{"formula": "Co₃ZrB₂", "sg": "P6/mmm", "xc": "DFT (PBE)", "V/N [Å³ per atom]": 10.3, "experiment": "volume 10.39 Å³/atom (diffraction)"}
{"formula": "Lu₂SbCl₂", "sg": "P3̄m1", "xc": "r2SCAN+rVV10", "width of the photon-energy interval showing hyperbolic behaviour [eV]": 0.97, "CIE 1976 a,b chroma": 9, "CIELAB L*": 55, "a* (+ red, − green)": -1, "b* value": 9, "lowest principal plasma energy [eV]": 0.78}
{"formula": "PtK₂F₆", "sg": "P3̄m1", "xc": "DFT (r2SCAN)", "enthalpy of formation [eV atom⁻¹]": -2.38, "experiment": "formation enthalpy -2055 kJ/mol (at 298 K, by solution calorimetry)"}
{"formula": "NiPS₃", "sg": "C2/m", "xc": "vdW-DF2", "largest single-site spin moment (m_max) [Bohr magnetons]": 1.164, "experiment": "ordered moment 1.05 μB (for Ni, by neutron diffraction)"}
{"formula": "BaPt", "sg": "Pm-3m", "xc": "DFT (r2SCAN)", "enthalpy of formation [eV atom⁻¹]": -0.78}
{"formula": "4Hb-TaSe2", "sg": "P63/mmc", "case": "sheet, 4 layers", "xc": "PBE+D3(BJ)", "remark": "doubtful", "cleaving energy [J/m2]": 0.63}
{"formula": "Zn₂CaAs₂", "sg": "P3̄m1", "case": "at the lattice parameters of CaZn₂Sb₂", "xc": "DFT (PBEsol)", "⟨d_NN⟩ [Å]": 2.770, "As-site bond length averaged over the 4 nearest neighbours [Å]": 2.656}
{"formula": "ordered Ba₀.₅Sr₀.₅ZrO₃", "sg": "Pmc2₁", "xc": "DFT (r2SCAN)", "D_calc [g cm⁻³]": 5.80, "ΔE vs. competing phases [meV per atom]": 11, "E_coh per atom [eV atom⁻¹]": 6.81}